rVV10 gives intermetallic Mg2Cu (Fddd) an E_form of -0.11 eV/atom. In the lab, it shows a formation enthalpy of -26.4 kJ/mol, or -0.09121 eV/atom (powder, solution calorimetry in liquid tin).